Cd2Zn2Te3Se (C2, No. 5) by HSE06+D3 => formation energy -0.56 eV per atom
NiIn7V8O32 (C2/m, No. 12) by DFT (r2SCAN) => formation energy -2.21 eV per atom
SnTe (P6_3/mmc, No. 194) by r²SCAN+rVV10 => formation energy -0.25 eV per atom; vs observed: SnTe (Fm-3m): formation enthalpy = -61.3 kJ/mol (298 K)
La3CrAl3Ge2 (P-62m, No. 189) by DFT (r2SCAN) => formation energy -0.64 eV per atom
SrSe3 (P4/n, No. 85) by r²SCAN+rVV10 => formation energy -1.14 eV per atom
Fr2CaCl4 (I4/mmm, No. 139) by r²SCAN+rVV10 => formation energy -2.55 eV per atom
La2Ni3IrGe4 (P4mm) by DFT (r2SCAN) => formation energy -0.72 eV per atom
Ge2SeS2 (Cc, No. 9) by r²SCAN+rVV10 => formation energy -0.20 eV per atom
AgZn2Al (Pmmn) by PET-OMAD-S (machine-learned potential) => formation energy -0.03 eV per atom
AgInSnTeSe3 (P1, No. 1) by optB88-vdW (remark: doubtful: it includes the strain energy of another functional's geometry) => formation energy -0.31 eV per atom
L12 ScRh3 by RPA@r²SCAN => formation energy -0.60 eV per atom; vs observed: formation enthalpy = -206.8 kJ/mol, or -0.5358 eV/atom (powder, direct synthesis calorimetry)
Ni2AsTe (P-6m2, No. 187) by DFT (r2SCAN) => formation energy -0.19 eV per atom
BaAu2GaGe (I-4m2, No. 119) by SevenNet-0 (machine-learned potential) => formation energy -0.57 eV per atom
Rb2MnF5 (P4/mmm, No. 123) by r²SCAN+U => formation energy -3.00 eV per atom
VCu3 (Pm-3m, No. 221) by MACE-MPA-0 (machine-learned potential) => formation energy 0.23 eV per atom
TiMoTeSeS2 (P-3m1, No. 164) by rev-vdW-DF2 => formation energy -0.92 eV per atom
RhInSn2 (Cmcm, No. 63) by DFT (r2SCAN) => formation energy -0.25 eV per atom
HfP2O6F2 (P-3m1, No. 164) by r²SCAN+rVV10 => formation energy -3.01 eV per atom
Hf2NbMn8Al (P3m1) by DFT (r2SCAN) => formation energy -0.14 eV per atom
LuMnSi (Pnma, No. 62) by DFT (r2SCAN) => formation energy -0.66 eV per atom
C18H24K2O8S2 (P-1, No. 2) by r²SCAN+rVV10 => formation energy -0.49 eV per atom
Th2C (R-3m, No. 166) by r²SCAN+D4 => formation energy -0.26 eV per atom
tetragonal RbCrF3 perovskite (I4/mcm) by r²SCAN+U => formation energy -2.88 eV per atom
MnPt6Ge (P4/mmm) by DFT (r2SCAN) => formation energy -0.37 eV per atom